Computed values

- zincblende AlP: PBE+D3(BJ) E_form -0.61 eV per atom [observed: formation enthalpy = -39.8 kcal/mol, or -0.863 eV/atom (298 K)]
- CaMgSn2N4 (No. 166): r2SCAN D_calc 6.12 g/cc, energy relative to competing phases 48 meV per atom, cohesive energy Ec 4.19 eV per atom
- alpha-GeTe: PBEsol elastic stiffness c13 25.93 GPa, elastic stiffness c33 57.17 GPa, elastic stiffness c44 40.80 GPa, isotropic Poisson ratio (VRH) 0.200, polycrystalline longitudinal sound velocity 3.728 km s⁻¹, polycrystalline shear wave velocity 2.283 km s⁻¹ [observed: Poisson's ratio = 0.25 (rhombohedral, ceramic, 300 K, derived from ultrasonic sound velocities), longitudinal speed of sound = 3.3 km/s (polycrystal, resonant ultrasound spectroscopy), transverse speed of sound = 1.74 km/s (polycrystal, 300 K, resonant ultrasound)]
- KLiSiF6 (F-43m): r2SCAN+rVV10 (remark: without LO-TO splitting) highest phonon wavenumber at q = 0 (without LO–TO splitting) 712 cm-1
- NaMnSb (No. 129), nickel incorporated on the manganese sublattice, substitution level 1/8: vdW-DF2 (remark: doubtful: the moment doesn't fit the electron count, so bands are partly filled on this k-mesh) net spin magnetization integrated over the cell 3.112 μ_B, largest atomic spin magnetic moment 3.788 μ_B
- Hf6W2C7 (P-3m1): r2SCAN volume per atom 12.4 Å³/atom
- HfSiC2 (No. 160): PBE (remark: doubtful) harmonic mean of the directional hole effective masses 1.299 m_e
- SnBiSbTe4, sheet, two layers, turned 180°, Te over a deeper Te: PW91 calculated energy gap 0.54 eV
- BaTiSe2S (No. 36): r2SCAN+rVV10 E_form -1.84 eV per atom
- HfAu2Zn (No. 225): PET-OMAD-S (machine-learned potential) lowest zone-centre optic mode frequency (negative when imaginary) 85.27 cm-1
- B3As2Sb (P3m1): GW (G₀W₀@PBE) calculated energy gap 1.13 eV
- B20 NiSi (No. 198), (0 0 1) surface, 11.2 Å thick: LDA work function φ 4.92 eV [observed: NiSi (Pnma): work function = 4.82 eV]
- MoSnS4 (P-6m2): r2SCAN calculated minimum direct energy gap 1.208 eV
- H2CdO2 (P-3m1), -1% biaxial strain in the (0001) plane: PBEsol+D3 calculated minimum direct energy gap 2.094 eV
- ordered Hf0.5Zr0.5S2 (No. 12), atomically thin sheet, 1L: r2SCAN+D3(BJ) energy of cleavage 0.33 J/m²
- YCo2B2 (No. 139): r2SCAN+rVV10, from the optical spectrum plasma frequency ωp of the free electrons 4.38 eV
- LaCo3 (No. 12): r2SCAN site magnetic moment (max.) 1.87 μ_B, μ0M 0.73 T, spin polarization ratio at the Fermi energy (absolute value) 34 %, magnetic energy difference ΔE = E_other − EFM (lowest-energy other order) 16 meV per magnetic atom
- MoTaC2 (No. 164), in the unit cell of MoVC2: r2SCAN intrinsic resistivity at 300 K 26.8 micro-ohm cm
- FeRh3 (No. 221): PBE D_calc 11.10 g/cc, energy relative to competing phases -23 meV per atom, cohesive energy Ec 5.58 eV per atom, DOS at the Fermi level 1.12 per eV per atom
- Th4Si3Te2 (No. 164): PBEsol ħω_p (minimum over directions) 0.89 eV, ωp (maximum over directions) 4.20 eV, vF (rms) 5.11 10⁵ m/s, electron mean free path–resistivity product λρ_0 22.3 10⁻¹⁶ Ω m², ρλ along the best axis 15.3 10⁻¹⁶ Ω m², worst-axis ρλ product 247.5 10⁻¹⁶ Ω m²
- CaMn7O12 (No. 204): r2SCAN site magnetic moment (max.) 3.37 μ_B, μ0M 1.58 T, spin polarization ratio at the Fermi energy (absolute value) 100 %
- ZrFeSi (No. 62), spin-paired calculation: r2SCAN E_form -0.63 eV per atom
- ThOI2 (No. 160): r2SCAN+rVV10 interlayer slip barrier per unit area 1.08 meV/Å²
- TiRuGe (No. 46): r2SCAN E_form -0.72 eV per atom